As measured, Ti2AlC (P63/mmc) has a Sommerfeld coefficient of 4.6 mJ/(mol K²) (MAX phase, low-temperature heat capacity). H-phase Ti₂AlC was studied in PBEsol+DMFT, where its γel equals 3.304 mJ/(mol K²).

orthorhombic Ti₂Cu₃Al(010) (Cmmm, #65) (d_slab = 19.0 Å) was studied in PBEsol+DMFT, where its γel equals 24.960 mJ/(mol K²).

rhombohedral Hf₃VSe₈ (R-3m, #166) was studied in PBEsol+DMFT, where its γel equals 30.48 mJ/(mol K²).

Within PBEsol+DMFT, orthorhombic RhPtZnIn (Pmmm, #47) is found to have a γel of 2.560 mJ/(mol K²).

monoclinic Co₂Cu₄Al (C2/m, #12) ((001) in-plane biaxial strain of -1%) was studied in PBEsol+DMFT, where its γel equals 17.269 mJ/(mol K²).

As measured, SrRuO3 (Pnma) has a Sommerfeld coefficient of 30 mJ/(mol K²) (from 1 to 7 K, by relaxation calorimetry, on a polycrystal). tetragonal SRO (SrRuO3) (I4/mcm, #140) (+1% uniaxial deformation along [001]) was studied in PBEsol+DMFT, where its γel equals 39.815 mJ/(mol K²).

PdAuO2 (C2/m) was studied in PBEsol+DMFT, where its γel equals 4.016 mJ/(mol K²).

tetragonal HfNbAu (P4/nmm, #129) was studied in PBEsol+DMFT, where its γel equals 6.219 mJ/(mol K²).

tetragonal ZrCoGe(001) (P4/nmm, #129) (d_slab = 6.4 Å) was studied in PBEsol+DMFT, where its γel equals 11.502 mJ/(mol K²).

hexagonal MoWN₂ (P-6m2, #187) (superlattice period 1 + 1) was studied in PBEsol+DMFT, where its γel equals 5.640 mJ/(mol K²).

orthorhombic MoPAs (Cmc2₁, #36) was studied in PBEsol+DMFT, where its γel equals 1.410 mJ/(mol K²).

Within PBEsol+DMFT, CrAl (Fd-3m) (+3% biaxial strain in the (110) plane) is found to have a γel of 1.532 mJ/(mol K²).

Within PBEsol+DMFT, Ni8Sn (I4/mmm) is found to have a γel of 82.332 mJ/(mol K²).

tetragonal TiNbCN (P4/mmm, #123) (lattice fixed to that of ZrNbCN) was studied in PBEsol+DMFT, where its γel equals 5.040 mJ/(mol K²).

trigonal vanadium ditelluride (VTe2) (P-3m1, #164) was studied in PBEsol+DMFT, where its γel equals 21.174 mJ/(mol K²).

Within PBEsol+DMFT, tetragonal TiVGe(001) (P4/nmm, #129) (d_slab = 14.0 Å) is found to have a γel of 19.713 mJ/(mol K²).

Within PBEsol+DMFT, ZrV2C (Cmcm) is found to have a γel of 7.660 mJ/(mol K²).

Ti4SnSiN2 (P-6m2) was studied in PBEsol+DMFT, where its γel equals 12.160 mJ/(mol K²).

Ti3S2Se4 (P-3m1) was studied in PBEsol+DMFT, where its γel equals 4.932 mJ/(mol K²).

NbBS (R-3m) was studied in PBEsol+DMFT, where its γel equals 1.632 mJ/(mol K²).

RuRhP (F-43m) was studied in PBEsol+DMFT, where its γel equals 8.109 mJ/(mol K²).

tetragonal Nb₅Mo₄Fe (P4/mmm, #123) was studied in PBEsol+DMFT, where its γel equals 19.30 mJ/(mol K²).

Within PBEsol+DMFT, orthorhombic Nb₃Se₂ (Fmmm, #69) is found to have a γel of 4.535 mJ/(mol K²).

Within PBEsol+DMFT, orthorhombic Ti₄Cu₃Ag₃ (Amm2, #38) (remark: not the ground state) is found to have a γel of 49.57 mJ/(mol K²).

Within PBEsol+DMFT, rhombohedral ScNiO₃ (R3c, #161) is found to have a γel of 16.470 mJ/(mol K²).

Within PBEsol+DMFT, monoclinic Au₄Ni₂Li₃ (C2/m, #12) is found to have a γel of 16.929 mJ/(mol K²).

Within PBEsol+DMFT, RhAuAg4 (Pmmm) is found to have a γel of 13.350 mJ/(mol K²).

tetragonal SrRh₂Ga₂ (I4/mmm, #139) was studied in PBEsol+DMFT, where its γel equals 3.175 mJ/(mol K²).

Within PBEsol+DMFT, tetragonal FeCo₂InN (P4/mmm, #123) is found to have a γel of 55.20 mJ/(mol K²).

Within PBEsol+DMFT, rhombohedral Mn₃C₂ (R-3c, #167) is found to have a γel of 58.10 mJ/(mol K²).

rhombohedral chromium diboride(11-20) (CrB2) (R-3m, #166) (d_slab = 7.2 Å) was studied in PBEsol+DMFT, where its γel equals 7.707 mJ/(mol K²).

monoclinic Pd₈AgAu (P2/m, #10) was studied in PBEsol+DMFT, where its γel equals 47.22 mJ/(mol K²).